First-principles data

compound	symmetry	method	remark	result	measured
LuFe2O4	R-3m	DFT (LDA)	-	sound velocity, longitudinal 5.78 km s⁻¹; transverse elastic wave velocity 2.75 km s⁻¹; Debye temperature TD 409 K	-
Rh5Pt4Zn	Pmmm	DFT-r2SCAN	-	4d orbital population per Rh atom (occupied states) 8.3; Rh 4d-band center vs. EF (occupied states) -2.69 eV; 5d orbital population per Pt atom (occupied states) 8.9; Pt 5d-band center vs. EF (occupied states) -3.84 eV; 3d orbital population per Zn atom (occupied states) 10; Zn 3d-band center vs. EF (occupied states) -7.23 eV	-
K2PbCoCl6	P-1	r2SCAN+U+rVV10	-	effective electron mass at 19° to the b* axis 9.1 m₀; electron effective mass at 8° from [101] 21 m₀	-
TmAu(110) (Pm-3m) on GaN(11-20) (P6_3mc)	-	r2SCAN+rVV10	this method failed a lab check: work of separation	work of separation per unit area 2.22 J m-2	-
Rb2LiPO4	Cmc21	DFT-r2SCAN	-	index of refraction for a-polarized light 1.564; refractive index for light polarized along the b axis 1.562; refractive index nc (E ∥ c) 1.562	-
L12 trititanium aluminide	Pm-3m	DFT-r2SCAN	-	shear modulus 67.5 GPa; Young's modulus E 168 GPa; Poisson's ratio 0.24; density 4.27 g cm⁻³; bulk modulus of elasticity 109 GPa; universal anisotropic index 1.1	Ti3Al (P63/mmc): shear modulus = 59 GPa, Young's modulus = 144.7 GPa, Poisson's ratio = 0.31 (polycrystal, 298 K), density = 4.2 g/cm³, bulk modulus = 113 GPa
TaPdCu	P-6m2	MACE-MPA-0 (machine-learned potential)	-	frequency of the lowest Γ-point optical mode (negative values denote imaginary frequencies) 39.59 1/cm	-
RuP3O9	C2/c	DFT-r2SCAN	-	shear modulus 43.0 GPa; Young's modulus E 108 GPa; Poisson's ratio 0.25; density 3.46 g cm⁻³; bulk modulus of elasticity 70.3 GPa; universal anisotropic index 0.88	-